Calculated properties

r²SCAN+rVV10 predicts that ordered Y3RhTe1.5S0.5 (C2/m, monoclinic) has a cell volume per atom of 26.0 Å³/atom.
DFT-r2SCAN predicts that LiLa2AgO2Se2 (P-4m2) has a cell volume per atom of 19.6 Å³/atom.
r²SCAN+rVV10 gives Bi6 Sb2 Se1 Sn1 (C2, monoclinic) a cell volume per atom of 32.6 Å³/atom.
DFT-r2SCAN gives NiZn2Al (Cmcm) a cell volume per atom of 13.1 Å³/atom.
DFT-PBEsol predicts that Mg4 O5 Sr1 (C2/m, monoclinic) has a cell volume per atom of 11.2 Å³/atom.
PET-OMat-S (machine-learned potential) predicts that B4 Ta3 Ti1 (Pmm2, orthorhombic) (+1.2% uniaxial strain along [001]) has a cell volume per atom of 11.3 Å³/atom.
DFT-r2SCAN gives N2 O1 Sr1 W1 (P21/c, monoclinic) a cell volume per atom of 12.9 Å³/atom.
DFT-r2SCAN predicts that O6 Ru2 Zn1 (P321, trigonal) has a cell volume per atom of 10.2 Å³/atom.
r²SCAN+rVV10 gives Na2 Pu1 Se4 Sr1 (P2/m, monoclinic) a cell volume per atom of 27.0 Å³/atom.
r²SCAN+rVV10 gives As2 B1 In1 (I-42d, tetragonal) a cell volume per atom of 19.6 Å³/atom.
DFT-r2SCAN predicts that Au1 C1 La2 Rh1 (P4/mmm, tetragonal) has a cell volume per atom of 22.2 Å³/atom.
PET-MAD-S 1.6 (machine-learned potential) gives Al3 B1 In1 Sb5 (R3m, rhombohedral) a cell volume per atom of 28.2 Å³/atom.
PET-MAD-S 1.6 (machine-learned potential) gives InS (Pnnm) (-4.5% biaxial strain in the (010) plane) a cell volume per atom of 23.0 Å³/atom. Measurements on unstrained InS (Pnnm) find a volume of 23.29 Å³/atom (diffraction).
DFT-r2SCAN predicts that W2B (I4/mcm) (-1.5% biaxial strain in the (110) plane) has a cell volume per atom of 12.0 Å³/atom. In the lab, unstrained W2B (I4/mcm) shows a volume of 12.26 Å³/atom (diffraction).
MACE-MPA-0 (machine-learned potential) predicts that Na1 O5 P1 Zr1 (C2/c, monoclinic) (+3.6% biaxial strain in the (001) plane) has a cell volume per atom of 14.0 Å³/atom.
DFT-HSE06 gives In2 Pd3 Sn3 (R-3m, rhombohedral) a cell volume per atom of 20.6 Å³/atom.
DFT-HSE06 predicts that Li1 P3 Si2 (Imm2, orthorhombic) has a cell volume per atom of 18.9 Å³/atom.
DFT-PBEsol gives Os1 Ta3 (Pm-3n, cubic) (+1.5% uniaxial strain along [110]) a cell volume per atom of 16.8 Å³/atom.
DFT-HSE06 predicts that Bi2Ge2O7 (Fd-3m) has a cell volume per atom of 11.8 Å³/atom.
DFT (LDA) predicts that Nb2Si (P63/mmc) has a cell volume per atom of 15.5 Å³/atom.
DFT-r2SCAN gives Hf3 Mg1 N5 Zr1 (Cm, monoclinic) a cell volume per atom of 11.4 Å³/atom.
DFT-HSE06 predicts that Al1 Rh2 Zn1 (Fm-3m, cubic) (-1% uniaxial strain along [001]) has a cell volume per atom of 13.1 Å³/atom.
DFT-PBEsol predicts that Fe7 Sc1 Zr1 (Cm, monoclinic) has a cell volume per atom of 13.0 Å³/atom.
DFT-r2SCAN predicts that Ag1 Cu2 P1 Se4 (I-42m, tetragonal) has a cell volume per atom of 21.8 Å³/atom.